Tables give the first electron affinity of copper (Cu) as 1.24 eV. What is the first electron affinity of argon (Ar)? It is zero or negative, since the atom doesn't bind an extra electron. What is the first electron affinity of mercury (Hg)? It is zero or negative, since the atom doesn't bind an extra electron. The first electron affinity of the rubidium (Rb) atom is 0.49 eV. What is the first electron affinity of strontium (Sr)? It is 0.052 eV. In the gas phase, osmium (Os) has a first electron affinity of 1.08 eV as a free atom.